Computed values

| compound | symmetry | case | theory | V/N [A^3/atom] | observed |
|---|---|---|---|---|---|
| TiInN2 | P4/mmm | - | DFT (PBEsol) | 11 | - |
| marcasite-type OsP2 | Pnnm, orthorhombic | - | DFT (PBE) | 15 | volume 14.45 Å³/atom (120 K, diffraction) |
| calcium cobalt oxide (Ca3Co2O6) | Fdd2, orthorhombic | no spin | r2SCAN+U | 12 | - |
| TiTaVAl5 | P4/mmm | - | PET-OMAD-S (machine-learned potential) | 15 | - |
| rubidium rhenium oxide (RbReO4) | I4_1/amd, tetragonal | - | r2SCAN meta-GGA | 22 | - |
| fluorite-type CoSi2 | Fm-3m | - | GFN1-xTB (tight binding) | 14 | volume 12.87 Å³/atom (diffraction) |
| potassium copper magnesium selenide (KCuMgSe2) | I-4m2, tetragonal | - | r2SCAN meta-GGA | 24 | - |
| NiRu | P4/mmm | - | r2SCAN meta-GGA | 12 | - |
| sodium lithium antimonide (NaLi2Sb) | Fm-3m, cubic | - | DFT (PBEsol) | 19 | - |
| matlockite-type BaIF | P4/nmm | - | DFT (PBE) | 30 | volume 28.74 Å³/atom (diffraction) |
| rutile GeO2 | P42/mnm | -1.2% biaxial strain in the (001) plane | DFT (PBEsol) | 9 | unstrained GeO2 (P42/mnm): volume 9.26 Å³/atom (diffraction) |
| bismuth telluride (Bi2Te3) | C2/m, monoclinic | - | r2SCAN+rVV10 | 35 | Bi2Te3 (R-3m): volume 33.95 Å³/atom (diffraction) |
| B2 NiAl | Pm-3m | at 7.5 GPa | DFT (PBEsol) | 11 | NiAl (Pm-3m) at ambient pressure: volume 11.96 Å³/atom (diffraction) |
| silver sulfide (AgS2) | Pnnm, orthorhombic | - | r2SCAN meta-GGA | 20 | - |
| B2AsSb | R3m, rhombohedral | - | DFT-LDA | 15 | - |
| TaP | P63/mmc | - | PET-MAD-S 1.6 (machine-learned potential) | 16 | - |
| brucite (MgH2O2) | - | -0.5% uniaxial strain along [11-20] | PBE+rVV10L | 8 | unstrained MgH2O2 (P-3m1): volume 8.20 Å³/atom (diffraction) |
| KPdCrF6 | F-43m | - | r2SCAN+U+rVV10 | 15 | - |
| Ca2AcHF6 | Imm2, orthorhombic | - | r2SCAN meta-GGA | 13 | - |
| hexagonal diamond Si | - | - | PET-OMAD-S (machine-learned potential) | 20 | Si (Fd-3m): volume 20.02 Å³/atom (298 K, diffraction) |
| intermetallic Sr3Ir4In4 | I-43m, cubic | - | r2SCAN meta-GGA | 25 | - |
| rubidium silver niobium oxide (RbAg2NbO4) | I-42m, tetragonal | - | HSE06 hybrid DFT | 17 | - |
| scandium yttrium aluminum nitride (ScYAlN3) | P3m1, trigonal | - | DFT (PBEsol) | 11 | - |
| lanthanum lutetium tungsten nitride (LaLuW2N6) | Pc, monoclinic | - | r2SCAN+rVV10 | 12 | - |